Simulation summary

skippenite (Bi2Se2Te) was studied in HSEsol, where its computed energy band gap equals 1.26 eV. Measurements on Bi2Se2Te (alloy, R-3m) find a band gap of 0.25 eV (ARPES at 10-80 K). Within DFT (PBE), antifluorite Na2Te is found to have a computed energy band gap of 2.03 eV. Within HSE06 hybrid DFT, α-BiB3O6 in C2 is found to have a computed energy band gap of 5.42 eV. Measurements on it find a band gap of 4.55 eV (single crystal). Within HSE06 hybrid DFT, Ti2NbVO8 in P2/m (under biaxial strain of +0.5% in the (001) plane) is found to have a computed energy band gap of 1.78 eV. Within optB88-vdW, Pb6HgSe7 in I4/mmm (remark: doubtful: the gap is so narrow that the bands may be crossed or inverted) is found to have a computed energy band gap of 0.11 eV. Within evGW@r2SCAN, SnZnSe2 in P3m1 (at 2 GPa) is found to have a computed energy band gap of 0.73 eV. ordered Ga0.4Al0.6P in Cm was studied in N12, where its computed energy band gap equals 1.85 eV. Cs3CePu2Te6 in C2/m was studied in HSE06 hybrid DFT, where its computed energy band gap equals 1.62 eV. Within HSE06 hybrid DFT, CsPtCuH6 in P312 is found to have a computed energy band gap of 2.42 eV. Within mBJ, NaIn(TeO3)2 in Pbca (with r2SCAN cell and atomic positions) is found to have a computed energy band gap of 4.20 eV. Within HSE06 hybrid DFT, Sr2Sc2Si2PN5 in P1 is found to have a computed energy band gap of 3.33 eV. C12H19NO2 in Cc was studied in HSE06 hybrid DFT, where its computed energy band gap equals 6.35 eV. Within HSE06 hybrid DFT, CoAlO3 in R-3 (constrained to the TiAlO3 lattice) is found to have a computed energy band gap of 4.06 eV. Within r2SCAN meta-GGA, AgCuIn2Bi2 in F222 is found to have a computed energy band gap of 0.00 eV. Within WC+SOC, CaRuCuSi2 in I-4m2 (-1% biaxial strain in the (001) plane) is found to have a computed energy band gap of 0.00 eV. ordered In0.6Al0.4P in R-3m was studied in HSE06 hybrid DFT, where its computed energy band gap equals 0.00 eV. Measurements on In0.6Al0.4P (alloy, P63mc) find a band gap of 2.23 eV (nanostructure, 300 K, photoluminescence).